Simulation summary

DFT (r2SCAN) predicts that Mg2CaTeO6 [#146] (absolute temperature 600 K) has a third- to second-order force ratio F3/F2 in percent at classical thermal displacements of 19, a four-phonon share of heat-carrying phonon scattering in per cent of 7 and a percentage contribution of tunneling to thermal conductivity of 17.
HSE06 with spin-orbit coupling gives NbCu2NaS4 [#40] a Rashba contribution to the spin texture at the valence band edge (HSE06) of 0.00 %.
DFT (r2SCAN) predicts that NaInW2O8 [P2/c] (at 300 K) has a median free path of the heat carriers of 19 nm, a thermal-conductivity-weighted median phonon group velocity of 2.1 km s⁻¹ and a median relaxation time τ of the heat carriers of 8.5 ps.
DFT (r2SCAN) gives WY6O12 [#148] a Frohlich parameter (hole) of 5.1 and an electron polaron coupling constant α of 8.2.
r2SCAN+rVV10 predicts that C2H4N8O6 [#2] has an avg. Bader charge (C) of 0.86 e, an avg. Bader charge (H) of 0.50 e, an avg. Bader charge (O) of -0.41 e and an avg. Bader charge (N) of -0.16 e.
DD-RSH-CAM predicts that Pb substituting for Ga in Na3GaF6 [R-3] (1 in 4) has a theoretical gap between the highest occupied and lowest unoccupied levels of 4.977 eV, a total magnetic moment per cell of 1 μ_B and a largest atomic spin magnetic moment of 0.302 μ_B.
r2SCAN with HSE06 band edges predicts that a nickel-for-zinc substitution in GaZn2O2N [#36] (remark: further charges may be stable) has an E(+/0) - E_VBM of 1.18 eV and an E_CBM - E(+/0) of 1.46 eV.
DFT (r2SCAN) predicts that Hg2P2O7·2H2O [#2] has a valence-band hole effective mass at an angle of 7° to c of 3.8 m₀ and a mh at 14° to the (100) plane normal of 10 m₀.
HSE06+SOC gives hole-type charge carriers in TaAgRb2S4 [#70] a thermopower at 900 K for a doping level of 1e+18 cm⁻³ of 773 uV/K, a thermopower at 900 K for a doping level of 1e+19 cm⁻³ of 575 uV/K, a thermopower at 900 K for a doping level of 1e+20 cm⁻³ of 377 uV/K and a thermopower at 900 K for a doping level of 1e+21 cm⁻³ of 186 uV/K.
DFT (PBEsol) gives NiB (nickel monoboride) [#141] a formation energy of -0.29 eV/atom. As measured, NiB (Cmcm) has a formation enthalpy of -46 kJ/mol (quoted from thermochemical reference data).
r2SCAN+rVV10 predicts that CaRbSbCl6 [#149] has a nearest-neighbour Sb–Cl distance of 2.66 Å, a nearest-neighbour Ca–Cl distance of 2.73 Å and a nearest-neighbour Rb–Cl distance of 3.24 Å.
DFT (r2SCAN) gives ordered Sr0.5Ca0.5AlSiO4F [#5] a mean Ca–neighbor distance (7 nearest neighbors) of 2.405 Å and a mean Sr–neighbor distance (7 nearest neighbors) of 2.500 Å.
hybrid DFT (HSE06) gives Ni2UO10P2 [#12] a theoretical energy gap of 3.34 eV.
r2SCAN+rVV10 predicts that C9H10O4 [#1] has an effective mass of electrons at an angle of 27° to the crystallographic a axis of 2.0 m₀, an electron effective mass at 24° from [1−1−1] of 4.8 m₀ and an electron effective mass at 7° from [11−1] of 6.0 m₀.
DFT (r2SCAN) gives Sn2Rh3Sc [#164] a lightness (L*) of 72, a CIELAB a* of -2, a yellowness (b*) of 1 and a C*ab of 2.
B3LYP predicts that CuBaB2O5 [#5] has a low-frequency dielectric constant of 8.3. Measurements on it find a static permittivity of 7.3 (ceramic, microwave frequency).